DFT results

We ran r2SCAN meta-GGA on Li<sub>3</sub>TlRh<sub>2</sub>O<sub>6</sub> (C2/m, No. 12) and found that its average net Bader charge per Li atom is 0.91 e, its average net Bader charge per Tl atom is 1.49 e, its average net Bader charge per Rh atom is 1.29 e and its average net Bader charge per O atom is -1.13 e.
We ran HSE06 hybrid DFT on Bi on Ta's site in amorphous Ta2O5 (remark: this method failed its lab check; a learned potential made the glass; often metastable) and found that its standard deviation over sites of the -2/-3 transition level above the valence band edge is 0.20 eV.
We ran HSE06+BSE on CH<sub>3</sub>SiNO (Pnma, No. 62) (+1% (001) biaxial strain) and found that its binding energy of the first direct exciton is 2.976 eV, its photon energy of the first optically allowed exciton resonance is 6.133 eV and its BSE refractive index at 589 nm is 1.670.
When Li<sub>2</sub>AgTcCl<sub>8</sub> (C2/m, No. 12) is calculated with HSE06 hybrid DFT, the calculated minimum vertical gap between the valence and conduction bands is 1.37 eV.
We ran r2SCAN+rVV10 on La<sub>4</sub>ZrN<sub>4</sub> (R-3m, No. 166) and found that its first-neighbor distance r(Zr–N) is 2.35 Å and its first-neighbor distance r(La–N) is 2.43 Å.
When FeCoB<sub>2</sub> (Pmc2<sub>1</sub>, No. 26) is calculated with r2SCAN meta-GGA, the nearest-neighbour B–B distance is 1.81 Å, the first-neighbor distance r(Co–B) is 2.08 Å and the first-neighbor distance r(Fe–B) is 2.11 Å.
We ran r2SCAN+D3(BJ) on NbS<sub>2</sub> (R-3m, No. 166) and found that its V/N is 19.8 Å³/atom.
We ran r2SCAN meta-GGA on Ru<sub>3</sub>Pt (P-6m2, No. 187) (remark: metallic, and in good metals electrons carry most of the heat) and found that its bulk/shear modulus ratio is 2.11, its speed of sound (longitudinal) is 5.88 km/s, its shear wave velocity is 3.17 km/s, its mean sound velocity v<sub>m</sub> is 3.54 km/s, its Θ<sub>D</sub> is 437 K and its lower limit of lattice thermal conductivity is 1.2 W/mK.
When substitutional Ca on the Mg site (CaMg) (site 3 of 3) in Mg<sub>5</sub>Pd<sub>4</sub>Sn (P4/mmm, No. 123) (1 out of 20) is calculated with DFT (PBEsol), the density of states within about 0.4 eV of the Fermi energy is 0.316 states/eV per atom.
We ran HSE06 hybrid DFT on tetragonal AgInSe<sub>2</sub> (110) on chalcopyrite CuAlTe<sub>2</sub> (110) (remark: not checked against measurements) and found that its valence band offset E<sub>v</sub>(film) − E<sub>v</sub>(substrate) is -0.63 eV and its conduction band offset E<sub>c</sub>(film) − E<sub>c</sub>(substrate) is -1.85 eV.
We ran PBEsol+DMFT at 600 K with a fixed double counting on tetragonal YMn4Al8 (I4/mmm, tetragonal) and found that its spectral weight on magnetic ions normalised to the total at the poorer edge of the DMFT energy gap, assigned 0 if there is no gap or a broad band sets it is 0.00 % and its DMFT lasting moment m averaged over the Mn sites is 1.84 Bohr magnetons.
When valence-band holes in orthorhombic BaZnTe2O7 (Ama2, orthorhombic) is calculated with r2SCAN with spin–orbit coupling, the Seebeck coefficient at 900 K and a carrier concentration of 1e+18 cm⁻³ is 756 μV K⁻¹, the Seebeck coefficient at 900 K and a carrier concentration of 1e+19 cm⁻³ is 558 μV K⁻¹, the Seebeck coefficient at 900 K and a carrier concentration of 1e+20 cm⁻³ is 360 μV K⁻¹ and the Seebeck coefficient at 900 K and a carrier concentration of 1e+21 cm⁻³ is 163 μV K⁻¹.
We ran r2SCAN with HSE06 band edges on substitutional As on the Si site (AsSi) in CuSi<sub>2</sub>P<sub>3</sub> (Cc, No. 9) (crystallographic site 4a located at 0.48, 0.08, 0.5) and found that its zero-phonon line (ZPL) for hole capture at q = 0 is 0.81 eV, its lattice relaxation energy for hole capture by the 0 charge state is 0.16 eV, its average phonon energy for hole capture in charge state 0 is 38 meV, its lower bound on the Huang–Rhys factor S for hole capture in charge state 0 is 4.1, its classical energy barrier for hole capture by multiphonon emission at charge 0 is 0.68 eV and its PL peak position for radiative hole capture by the 0 charge state is 0.65 eV.
When C<sub>5</sub>H<sub>7</sub>N<sub>11</sub>O<sub>6</sub> (P-1, No. 2) (external pressure of 3 GPa) is calculated with r2SCAN+D3(BJ), the V/N is 8.6 Å³/atom. When C5H7N11O6 (P-1) at ambient pressure is measured, the volume is 9.97 Å³/atom (150 K, diffraction).
We ran r2SCAN meta-GGA on Y<sub>2</sub>MgRu (Pnma, No. 62) and found that its interband ε<sub>2</sub> at 0.5 eV is 68, its interband ε<sub>2</sub> at 0.75 eV is 48, its interband ε<sub>2</sub> at 1 eV is 36, its interband ε<sub>2</sub> at 1.25 eV is 28, its interband ε<sub>2</sub> at 1.5 eV is 23 and its interband ε<sub>2</sub> at 2 eV is 20.
When monoclinic ScGaSe2O6F2 (Pm) is calculated with HSE06+BSE, the binding energy of the first direct exciton is 1.232 eV, the photon energy of the first optically allowed exciton resonance is 3.931 eV and the BSE refractive index at 589 nm is 1.948.
We ran r2SCAN meta-GGA on CuAuO<sub>2</sub> (P6<sub>3</sub>/mmc, No. 194) and found that its Re ε<sub>r</sub> at 633 nm wavelength is 2.2 and its optical dielectric constant (imaginary part, 633 nm) is 7.7.
When SrCa<sub>3</sub>Ni<sub>4</sub>C<sub>4</sub> (I-42m, No. 121) is calculated with PET-OMat-S (machine-learned potential), the V/N is 16.6 Å³/atom.
We ran HSE12s on the (100) surface of LaRu2Ge2 (I4/mmm) (6.4 Å film) and found that its calculated band gap is 0.00 eV.
We ran r2SCAN meta-GGA on CaLa<sub>2</sub>Ga (Cmcm, No. 63) and found that its first-neighbor distance r(Ca–Ga) is 3.08 Å and its first-neighbor distance r(La–Ga) is 3.18 Å.
We ran r2SCAN+rVV10 on a substitutionally disordered alloy of Cd<sub>0.875</sub>Mg<sub>0.125</sub>GeAs<sub>2</sub> (I-42d, No. 122) and found that its mixing enthalpy is -0.1 meV atom⁻¹, its mixing enthalpy interaction parameter is -0.005 eV per shared site, its density is 5.41 g/cm^3 and its relative volume deviation from Vegard's law is 0.0 %.
We ran r2SCAN meta-GGA on LaScTcO<sub>6</sub> (C2, No. 5) and found that its energy above the convex hull is 68 meV atom⁻¹, its cohesive energy is 6.26 eV atom⁻¹ and its density is 5.21 g/cm^3.
When ScHf<sub>2</sub>ZnN (P4/mmm, No. 123) is calculated with r2SCAN meta-GGA, the E<sub>form</sub> is -0.92 eV atom⁻¹.
When Fe<sub>2</sub>Pd<sub>4</sub>CuPt (Cmmm, No. 65) is calculated with HSE06 hybrid DFT, the magnetization M is 1.04 Bohr magnetons per atom.